Ba2AsSe3Br (Pnma), Se vacancy, site 8d at 0.21 0.0 0.42, in the growth that favours it most
functional: r²SCAN+rVV10 with HSE06 band edges
remark: further charges may be stable
formation energy for E<sub>F</sub> in the middle of the band gap: 1.24 eV

AuAsO<sub>3</sub> (C2/m), at 600 K
functional: r²SCAN
phonon thermal conductivity (κ<sub>ph</sub>): 7.7 W/m·K
isotopically pure lattice thermal conductivity: 7.7 W/m·K
lattice thermal conductivity κ<sub>L</sub> for 100 nm grains: 5.4 W/m·K
thermal diffusivity due to phonons: 2.6 mm²/s
C<sub>V</sub>/V: 2.95 MJ/(m³ K)
anharmonic phonon linewidth as a percentage of phonon frequency (weighted by heat capacity): 2.6

Mg2Cu6P5 (I4/mmm)
functional: r²SCAN
P–P nearest-neighbor distance: 2.20 Å
shortest Cu–P bond length: 2.31 Å
shortest Mg–P bond length: 2.92 Å

mitrofanovite Pt<sub>3</sub>Te<sub>4</sub> (R-3m)
functional: r²SCAN+rVV10
remark: without LO-TO splitting
highest optical phonon frequency at Γ: 178 cm-1
measured: Pt3Te4 (R-3m): highest zone-centre phonon = 187.2 cm⁻¹ (film, Raman)

S-Si-Ag glass (24 at.% Si and 20 at.% Ag, balance S)
functional: r²SCAN+rVV10
remark: a learned potential made the glass; this method failed its lab check; its conductivities tend to be low
Allen-Feldman thermal conductivity at 300 K: 0.268 W/m·K
thermal diffusivity α at 300 K: 0.167 mm²/s

orthorhombic Ag<sub>2</sub>GeO<sub>3</sub>(010) deposited on orthorhombic Cs<sub>2</sub>P<sub>3</sub>(001)
functional: r²SCAN+rVV10
interfacial work of separation: 1.03 J m-2
shortest interatomic distance across the interface: 2.44 Å
dipole potential step across the interface: 3.92 eV

Zr2GeSiTe2 (P-4m2)
functional: r²SCAN+rVV10
Zr 4d projected DOS at the Fermi level (states/eV per Zr atom): 0.33
Ge 4s projected DOS at the Fermi level (states/eV per Ge atom): 0.019
Ge 4p projected DOS at the Fermi level (states/eV per Ge atom): 0.11
Si 3p projected DOS at the Fermi level (states/eV per Si atom): 0.12
Te 5s projected DOS at the Fermi level (states/eV per Te atom): 0.006
Te 5p projected DOS at the Fermi level (states/eV per Te atom): 0.093

PrGa<sub>3</sub>(BO<sub>3</sub>)<sub>4</sub> (R32)
functional: r²SCAN shifted to the HSE06 gap
n<sub>⊥c</sub> (λ = 589 nm): 1.82
real part of the refractive index for E ∥ c at 589 nm: 1.76

HfNF (P2<sub>1</sub>/c), at 600 K
functional: r²SCAN
κ<sub>L</sub> along a in a single 100 nm grain: 1.5 W/m·K
κ<sub>L</sub> along b in a single 100 nm grain: 3.7 W/m·K
lattice thermal conductivity along the c axis within a single 100 nm grain: 4.6 W/m·K

Fe<sub>4</sub>PtAl<sub>5</sub> (P4/mmm)
functional: r²SCAN
B<sub>0</sub>: 121 GPa

Li<sub>5</sub>VO(PO<sub>4</sub>)<sub>2</sub> (Ibam)
functional: r²SCAN+U and HSE06
remark: has imaginary modes
electronic dielectric constant: 2.93
refractive index (RI): 1.71
birefringence δ: 0.146
sub-gap reflectivity R: 0.069
electronic part of the polarisability (α<sub>el</sub>): 15.5 Å³ per formula unit
highest infrared-active longitudinal optical mode frequency: 1137 cm-1

BaTiIr (P4/nmm)
functional: r²SCAN
energy width ΔE of the hyperbolic window: 0.00 eV
mean ε2 over 800–2500 nm (interband only, no Drude term): 21

Fr<sub>2</sub>NaTbBr<sub>6</sub> (Fm-3m)
functional: r²SCAN+rVV10
formation energy per atom: -2.09 eV/atom

spinel CdSc<sub>2</sub>S<sub>4</sub>
functional: r²SCAN + SOC
spin-orbit split-off energy: 0.087 eV
magnitude of the valence-band spin splitting: 0.00 meV
k-linear spin-splitting coefficient of the valence band: 0.00 eV Å
CB spin splitting: 0.00 meV
spin-splitting coefficient α for conduction electrons: 0.00 eV Å

Ba<sub>3</sub>BiAs<sub>4</sub> (Immm)
functional: r²SCAN+rVV10
Fermi-level DOS including spin-orbit effects: 0.42 per eV per atom

Li<sub>2</sub>MgCdBi<sub>2</sub> (P-4m2)
functional: r²SCAN+rVV10 shifted to the HSE06 gap
long-wavelength index of refraction: 3.71
electronic dielectric constant: 13.8
refractive index n (λ = 589 nm): 4.05
static electronic birefringence: 0.045
Δn at 589 nm: 0.048
photon energy at which the direct absorption coefficient reaches 1 μm⁻¹: 0.50 eV